formula & method & unit cell volume [Å³] \\
\hline
AgHg3SbO6 (R-3c, hexagonal axes, 66 atoms per cell, 293 K, diffraction) & experiment & 1011 \\
ZnCu3H6Cl2O6 (R-3m, hexagonal axes, Z = 3, 150 K, diffraction) & experiment & 566.4 \\
Pu5Pt3 (Mn5Si3 type, P63/mcm, Z = 2, single crystal, X-ray diffraction) & experiment & 379.8 \\
K2IrCl6 (Fm-3m, 36 atoms per cell, powder XRD) & experiment & 933.1 \\
KCoF3 (cubic, Pm-3m, 5 atoms per cell, single crystal, 195 K, X-ray Bond technique) & experiment & 67.11 \\
TiO2 (rutile, P42/mnm, Z = 2) & experiment & 62.13 \\
Er5Ir4Si10 (Sc5Co4Si10 type, P4/mbm, Z = 2) & experiment & 661.7 \\
SiPbO3 (P2/c, Z = 12, diffraction) & experiment & 895.6 \\
HCl (Fm-3m, 8 atoms per cell, diffraction) & experiment & 164.1 \\
SmS (metallic, NaCl structure, Fm-3m, 8 atoms per cell, single crystal, collapsed surface layer about 2000 A thick, made by mechanical polishing) & experiment & 183.3 \\
LaS (cubic, Fm-3m, Z = 4) & experiment & 200.6 \\
Sm3Ga5O12 (garnet, Ia-3d, Z = 8) & experiment & 1916 \\
RbC6O6N2H5 (P21/c, 80 atoms per cell, 293 K, diffraction) & experiment & 902.8 \\
C32H22CuN8O4S4 (P1, 71 atoms per cell, 293 K, diffraction) & experiment & 829.2 \\
Ni3Te2 (P21/m, 10 atoms per cell, diffraction) & experiment & 174.1 \\
Ce2O3 (P321, 5 atoms per cell, diffraction) & experiment & 79.01 \\
LiMgAs (MgAgAs type, F-43m, 12 atoms per cell) & experiment & 236.1 \\
Ce10Si8O3 (P6/mmm, Z = 1, 298 K, diffraction) & experiment & 464.5 \\
Cu2MnSnTe4 (tetragonal, I-42m, 16 atoms per cell) & experiment & 442.7 \\
Li3AlN2 (Ia-3, Z = 16, diffraction) & experiment & 852 \\
Nb2O5 (I4/mmm, Z = 16, diffraction) & experiment & 1601 \\
Co9S8 (Fm-3m, Z = 4, X-ray powder diffraction) & experiment & 979.1 \\
BaCu9Sn4 (I4/mcm, Z = 4, X-ray diffraction) & experiment & 953.2 \\
LaRh2 (C15, Fd-3m, Z = 8, X-ray diffraction) & experiment & 447 \\
Nb3Sn (A15, Pm-3n, Z = 2, stoichiometric composition) & experiment & 148.2 \\
LaHg2 (AlB2 type, P6/mmm, 3 atoms per cell) & experiment & 77.49 \\
Mg2SiO4 (spinel, Fd-3m, 56 atoms per cell) & experiment & 529.5 \\
HgBa2Ca2Cu3O8 (P4/mmm, Z = 1, oxygen content 8+δ) & experiment & 234.9 \\
CaP2O6 (P21/c, Z = 8, diffraction) & experiment & 915.4 \\
MnPd (P4/mmm, Z = 1, diffraction) & experiment & 29.67 \\
C9H9N3O2 (P-1, Z = 2, 294 K, diffraction) & experiment & 444.8 \\
Cs4Ni3F10 (Cmce, 68 atoms per cell, 293 K, diffraction) & experiment & 1228 \\